HSE06 hybrid DFT run on Ba4Ir2O9 in P-3m1, trigonal finished: calculated E_g = 0.0 eV
HSE06 hybrid DFT run on Ag3InGa8Se14 in Cm, monoclinic finished: calculated E_g = 2.5 eV
r2SCAN meta-GGA run on Sc6Si5 in Ibam, orthorhombic finished: calculated E_g = 0.0 eV
B3LYP run on LaBiO3 in R3c finished: calculated E_g = 4.9 eV
HSE06 hybrid DFT run on AlGa3O6 in Pc, monoclinic finished: calculated E_g = 4.9 eV; vs lab value: Al0.5Ga1.5O3 (alloy, monoclinic beta, C2/m): band gap 5.15 eV (film, XPS energy loss onset)
G0W0 with spin-orbit coupling run on wurtzite InP in P63mc, hexagonal finished: calculated E_g = 1.5 eV; vs lab value: InP (P63mc): band gap 1.42 eV (nanostructure, 300 K, photoluminescence)
DFT (PBEsol) run on GaBAs2 in P-4m2, tetragonal, external pressure of 3 GPa finished: calculated E_g = 0.3 eV
WC run on GaAl2PAs2 in I-4m2 finished: calculated E_g = 1.3 eV
SG4 run on Zn3SbI3 in Pm, monoclinic finished: calculated E_g = 1.0 eV
HSE06 hybrid DFT run on Ag7ZnF12 in R-3, rhombohedral finished: calculated E_g = 0.0 eV
HSE06 hybrid DFT run on LaZnAsSe in R-3m, rhombohedral finished: calculated E_g = 0.9 eV
r2SCAN meta-GGA run on BaGa2Al2 in I4/mmm finished: calculated E_g = 0.0 eV
HSE06 hybrid DFT run on K2OsI2Cl4 in C2/m, monoclinic finished: calculated E_g = 1.3 eV
HISS run on Co2PtNiCu4 in P3m1, trigonal, (11-20)-oriented surface, 5.1 Å thick layer finished: calculated E_g = 0.0 eV
r2SCAN meta-GGA run on VCr2Mn in F-43m, cubic finished: calculated E_g = 0.0 eV
HSE06 hybrid DFT run on CsCdInBr6 in P312, trigonal finished: calculated E_g = 4.0 eV
TASK run on BaRhO6Br in P312, trigonal, with the lattice vectors of BaRhO6I finished: calculated E_g = 0.8 eV
HSE06 hybrid DFT run on In2GaAlAs4 in R3m, rhombohedral finished: calculated E_g = 0.8 eV
HSE06 hybrid DFT run on Cs(O2)4 in Immm, orthorhombic finished: calculated E_g = 1.4 eV
PBEsol+SOC run on spinel MgV2O4, uniaxially strained by -1.6% along [001] (remark: not the ground state) finished: calculated E_g = 0.0 eV
HSE06 hybrid DFT run on Al(OH)2At·2H2O in C2/c, monoclinic finished: calculated E_g = 4.6 eV
HSE12 run on CaYRh4Sn2 in P-6m2, hexagonal, (11-20)-oriented surface, 11.1 Å thick layer finished: calculated E_g = 0.0 eV
r2SCAN meta-GGA run on Tc2O3F2 in P-1, triclinic finished: calculated E_g = 0.8 eV
GW (G₀W₀@r2SCAN) run on Dy2O3 in Ia-3 (remark: 4f levels left out) finished: calculated E_g = 6.1 eV; vs lab value: band gap 4.8 eV